DFT results

r2SCAN+SOC predicts that Sn2Se3S (R-3m) has a valence spin splitting of 0.00 meV, a valence spin splitting coefficient α of 0.00 eV Å, a conduction spin splitting of 0.00 meV and a conduction spin splitting coefficient α of 0.00 eV Å.
RPA+ on r2SCAN's orbitals gives diffusion of interstitial sodium in ZnO (wurtzite, q=+1) (remark: this method missed its lab check) a migration barrier (within the (0 0 1) plane) of 1.08 eV.
HSE06 gives a V_Zn center in zinc-blende ZnTe (remark: shallow levels aren't counted) a highest stable charge of 0 e and a lowest stable charge of -2 e.
r2SCAN predicts that BaCoOS (Cmcm) has a mean Bader basin volume (Ba) of 23.9 Å³, a mean Bader basin volume (Co) of 11.7 Å³, a mean Bader basin volume (O) of 14.1 Å³ and a mean Bader basin volume (S) of 26.9 Å³.
r2SCAN gives Ga7PAs5Sb (R3m) a lattice constant a of 4.033 Å, a lattice constant c of 69.20 Å, a density of 5.188 g/cm³ and a mean distance to the nearest neighbour of 2.446 Å.
HSE06+SOC gives n-type conduction in InSbSe2 (R-3m) a highest power factor over relaxation time (with a coefficient of at least 100 microvolt per K, 600 K) of 46 ×10¹⁰ W/(m K² s) and a highest power factor over relaxation time (with a coefficient of at least 100 microvolt per K, 900 K) of 93 ×10¹⁰ W/(m K² s).
r2SCAN gives Na3La9O3(BO3)8 (P-62m) (300 K) a frequency below which heat is carried in 100 nm grains (50%) of 55 cm-1 and a frequency below which heat is carried in 100 nm grains (90%) of 212 cm-1.
HSE06 predicts that Co on Si's site in amorphous HfSiO4 (mean over sites) (remark: this method missed its lab check; a learned potential made the glass; only 3 of 6 sites gave a value; often inside a band) has a vertical level above valence band (charge -2 to -3) of 6.36 eV and a vertical level below conduction band (charge -2 to -3) of -0.40 eV.
HSE06 gives the (Mg_Al–C_Al) defect complex in α-Al2O3 (R-3c) (remark: C_Al–Mg_Al(-6) can rearrange into a lower defect; C_Al–Mg_Al(-6) has rearranged away from the named sites; the host may rearrange around C_Al–Mg_Al(-6); some electrons of C_Al–Mg_Al(-6) may be the host's own; C_Al–Mg_Al(-6) may not be converged; the host may rearrange around C_Al(-3)) a binding energy (positive if they attract) (Fermi level at the conduction band's bottom) of -0.23 eV.
MACE-MPA-0 (machine-learned potential) predicts that Ni3Ag2Cu2 (C2/m) has a bulk modulus of 121 GPa.
r2SCAN predicts that Ba2Mg3Al (R-3m) has a plasma frequency of 3.28 eV, a rms Fermi velocity of 3.87 ×10⁵ m/s, a resistivity times mean free path of 19.6 ×10⁻¹⁶ Ω m², a lowest plasma frequency of 3.12 eV, a highest plasma frequency of 3.59 eV and a resistivity times mean free path along best axis of 16.2 ×10⁻¹⁶ Ω m².
SevenNet-0 (machine-learned potential) gives ZnAl3 (I4/mmm) a lowest optical phonon at the zone centre (negative if imaginary) of 96.37 cm⁻¹.
HSE06 gives CsCeAuTe3 (Cmcm) a calculated band gap of 0.93 eV.
r2SCAN gives PdTeSe (P2_1/m) a mean Bader basin volume (Pd) of 17.3 Å³, a mean Bader basin volume (Te) of 26.7 Å³ and a mean Bader basin volume (Se) of 24.2 Å³.
r2SCAN predicts that Sc2RuC2 (P4/mbm) (remark: metallic, and in good metals electrons carry most of the heat) has a bulk over shear modulus of 1.42, a longitudinal sound speed of 8.10 km/s, a transverse sound speed of 4.88 km/s, a mean sound speed of 5.39 km/s, a Debye temperature of 714 K and a minimum lattice thermal conductivity of 2.0 W/(m K).
HSE06 predicts that TmMgGa (P-62m) has a undoped Seebeck coefficient (a, 300 K) of -7 μV/K, a undoped Seebeck coefficient (a, 600 K) of -16 μV/K, a undoped Seebeck coefficient (a, 900 K) of -26 μV/K, a undoped Seebeck coefficient (c, 300 K) of -23 μV/K, a undoped Seebeck coefficient (c, 600 K) of -39 μV/K and a undoped Seebeck coefficient (c, 900 K) of -45 μV/K.
As measured, unstrained BaTiO3 (P4mm) has a thermal conductivity of 3 W/(m K) (ceramic) and a thermal conductivity of 2.6 W/(m K) (single crystal, along c, 295 K, frequency-domain thermoreflectance). r2SCAN gives rhombohedral BaTiO3 (uniaxial strain ε = +1% along [11-20]) (remark: doubtful: two programs disagree under PBEsol) a mean lattice thermal conductivity at 300 K of 5.588 W/(m K), a lattice thermal conductivity along the c axis at 300 K of 5.369 W/(m K) and a mean lattice thermal conductivity at 300 K with a single isotope of each element of 5.609 W/(m K).
Experimentally, Gd(NO3)(OH)2 (P21) has a volume of 10.11 Å³/atom (296 K, diffraction). vdW-DF3-opt2 gives Gd(NO3)(OH)2 (P21) a volume of 9.9 Å³/atom.
r2SCAN predicts that amorphous La56Si35Ti9 oxide (remark: a learned potential made the glass) has a formation energy of -3.443 eV/atom.
HSE06 predicts that CeAuAsO (P4/nmm) has a calculated band gap of 0.00 eV.
r2SCAN+rVV10 predicts that a MgZn2Se2S(110) slab (Cmc2_1) has a surface energy of 0.55 J/m2.
In the lab, SnTaS2 (P63/mmc) shows a volume of 20.49 Å³/atom (diffraction). r2SCAN predicts that SnTaS2 (P6_3/mmc) has a volume of 21.0 Å³/atom.
r2SCAN+U gives MgCrTi(PO4)3 (R3c) a bulk over shear modulus of 2.01, a longitudinal sound speed of 8.63 km/s, a transverse sound speed of 4.72 km/s, a mean sound speed of 5.26 km/s, a Debye temperature of 686 K and a minimum lattice thermal conductivity of 1.9 W/(m K).
r2SCAN+rVV10 with HSE06 band edges predicts that an In_As center in In3AsSe6 (P-1) (at the chemical potential limit most favorable to the defect) (remark: further charges may be stable) has a formation energy with Fermi level in mid gap of 0.19 eV.